Task: estimate the r²SCAN result for titanium cobalt antimonide in No. 189.
Answer: largest atomic magnetic moment 1.08 μB, spontaneous magnetization 0.00 T, modulus of the electron spin polarization P(EF) 0.00 % and magnetic energy difference ΔE = E_other − EFM (lowest-energy other order) -12 meV per magnetic atom

Task: estimate the r²SCAN result for the lithium vanadium nitride LiV2N3 in No. 193.
Answer: largest atomic magnetic moment 0.47 μB, spontaneous magnetization 0.21 T, modulus of the electron spin polarization P(EF) 62 % and magnetic energy difference ΔE = E_other − EFM (lowest-energy other order) 11 meV per magnetic atom

Task: estimate the r²SCAN result for orthorhombic Ti3Sn.
Answer: largest atomic magnetic moment 0.91 μB, spontaneous magnetization 0.00 T, modulus of the electron spin polarization P(EF) 0.00 % and magnetic energy difference ΔE = E_other − EFM (lowest-energy other order) -33 meV per magnetic atom

Task: estimate the r²SCAN result for the barium zirconium phosphide Ba5Zr2P3 in No. 123 (remark: the magnetic order is undecided).
Answer: largest atomic magnetic moment 0.19 μB, spontaneous magnetization 0.00 T, modulus of the electron spin polarization P(EF) 0.00 % and magnetic energy difference ΔE = E_other − EFM (lowest-energy other order) -24 meV per magnetic atom

Task: estimate the r2SCAN+U result for the manganese rhodium zirconium oxide MnRhZrO5 in No. 14 (remark: the magnetic order is undecided).
Answer: largest atomic magnetic moment 3.43 μB, spontaneous magnetization 0.00 T and magnetic energy difference ΔE = E_other − EFM (lowest-energy other order) -2 meV per magnetic atom

Task: estimate the r²SCAN result for the scandium vanadium aluminum boride ScVAl2B8 in No. 183.
Answer: largest atomic magnetic moment 0.59 μB, spontaneous magnetization 0.00 T, modulus of the electron spin polarization P(EF) 0.00 % and magnetic energy difference ΔE = E_other − EFM (lowest-energy other order) -14 meV per magnetic atom

Q: What does r2SCAN+rVV10 give for GdSI in No. 59?
A: The largest atomic magnetic moment is 6.97 μB, the spontaneous magnetization is 0.00 T and the magnetic energy difference ΔE = E_other − EFM (lowest-energy other order) is -3 meV per magnetic atom.

Task: estimate the r²SCAN result for the strontium ruthenium oxide SrRu8O20 in No. 113.
Answer: largest atomic magnetic moment 1.30 μB, spontaneous magnetization 0.00 T and magnetic energy difference ΔE = E_other − EFM (lowest-energy other order) -38 meV per magnetic atom

Q: What does r²SCAN give for the thulium chromium germanide TmCrGe in No. 139 (remark: 4f moments left out)?
A: The largest atomic magnetic moment is 3.26 μB, the spontaneous magnetization is 0.00 T, the modulus of the electron spin polarization P(EF) is 0.00 % and the magnetic energy difference ΔE = E_other − EFM (lowest-energy other order) is -298 meV per magnetic atom.

Q: What does r2SCAN+U give for PbLa16Ni7Ir8O48 in P-1 (remark: the magnetic order is undecided)?
A: The largest atomic magnetic moment is 1.68 μB, the spontaneous magnetization is 0.05 T, the modulus of the electron spin polarization P(EF) is 96 % and the magnetic energy difference ΔE = E_other − EFM (lowest-energy other order) is -4 meV per magnetic atom.

Q: What does r2SCAN+U give for NaAg3Ru2(SO4)6 in No. 2?
A: The largest atomic magnetic moment is 1.14 μB, the spontaneous magnetization is 0.00 T and the magnetic energy difference ΔE = E_other − EFM (lowest-energy other order) is -10 meV per magnetic atom.

Task: estimate the r²SCAN result for the manganese scandium oxide MnScO3 in No. 160 (remark: the magnetic order is undecided).
Answer: largest atomic magnetic moment 3.08 μB and spontaneous magnetization 0.00 T
Experimentally, MnScO3 (hexagonal, P63cm) has an ordered moment of 4 μB (for Mn, 4.2 K, approximate).

Task: estimate the r2SCAN+U result for GaTi3O6 in C2.
Answer: largest atomic magnetic moment 0.67 μB, spontaneous magnetization 0.00 T and magnetic energy difference ΔE = E_other − EFM (lowest-energy other order) -4 meV per magnetic atom

Q: What does r²SCAN give for BaLaNiRuO6 in No. 146?
A: The largest atomic magnetic moment is 1.61 μB, the spontaneous magnetization is 0.00 T and the magnetic energy difference ΔE = E_other − EFM (lowest-energy other order) is -29 meV per magnetic atom.

Task: estimate the HSE result for the barium tungsten oxide BaW2O6 in No. 63.
Answer: largest atomic magnetic moment 0.20 μB and spontaneous magnetization 0.08 T

Task: estimate the r²SCAN result for BiNiO3 in P21/c (remark: the magnetic order is undecided).
Answer: largest atomic magnetic moment 1.39 μB, spontaneous magnetization 0.21 T, modulus of the electron spin polarization P(EF) 22 % and magnetic energy difference ΔE = E_other − EFM (lowest-energy other order) 2 meV per magnetic atom
Experiment gives BiNiO3 (P-1) an ordered moment of 1.76 μB (for Ni, 5 K, neutron powder diffraction).

Task: estimate the r2SCAN+U result for the nickel vanadium oxide NiVO3 in No. 9.
Answer: largest atomic magnetic moment 1.65 μB, spontaneous magnetization 0.00 T and magnetic energy difference ΔE = E_other − EFM (lowest-energy other order) -11 meV per magnetic atom

Q: What does r²SCAN give for the copper manganese hafnium sulfide CuMnHfS4 in No. 74 (remark: the magnetic order is undecided)?
A: The largest atomic magnetic moment is 3.76 μB, the spontaneous magnetization is 0.00 T, the modulus of the electron spin polarization P(EF) is 0.00 % and the magnetic energy difference ΔE = E_other − EFM (lowest-energy other order) is -2 meV per magnetic atom.

Task: estimate the r²SCAN result for Mn2Ni in Pnma.
Answer: largest atomic magnetic moment 3.70 μB, spontaneous magnetization 0.00 T, modulus of the electron spin polarization P(EF) 0.00 % and magnetic energy difference ΔE = E_other − EFM (lowest-energy other order) -59 meV per magnetic atom

Q: What does r²SCAN give for intermetallic Fe2Ni3 in No. 139?
A: The largest atomic magnetic moment is 2.96 μB, the spontaneous magnetization is 1.64 T, the modulus of the electron spin polarization P(EF) is 55 % and the magnetic energy difference ΔE = E_other − EFM (lowest-energy other order) is 31 meV per magnetic atom.
In the lab, Fe0.4Ni0.6 (alloy, Fm-3m) shows a saturation moment per atom of 1.5 μB (magnetisation).

Task: estimate the r²SCAN result for BaScCo3 in P4/nmm.
Answer: largest atomic magnetic moment 1.95 μB, spontaneous magnetization 0.40 T, modulus of the electron spin polarization P(EF) 57 % and magnetic energy difference ΔE = E_other − EFM (lowest-energy other order) 13 meV per magnetic atom

Task: estimate the r²SCAN result for NdFe6Ga6 in Immm (remark: 4f moments left out).
Answer: largest atomic magnetic moment 2.54 μB, spontaneous magnetization 0.83 T, modulus of the electron spin polarization P(EF) 22 % and magnetic energy difference ΔE = E_other − EFM (lowest-energy other order) 16 meV per magnetic atom

Q: What does r²SCAN give for MnPt6Sb in P4/mmm?
A: The largest atomic magnetic moment is 4.20 μB, the spontaneous magnetization is 0.00 T, the modulus of the electron spin polarization P(EF) is 0.00 % and the magnetic energy difference ΔE = E_other − EFM (lowest-energy other order) is -8 meV per magnetic atom.

Q: What does r2SCAN+rVV10 give for the scandium vanadium antimonide Sc2V3Sb4 in No. 11?
A: The largest atomic magnetic moment is 2.26 μB, the spontaneous magnetization is 0.00 T and the modulus of the electron spin polarization P(EF) is 0.00 %.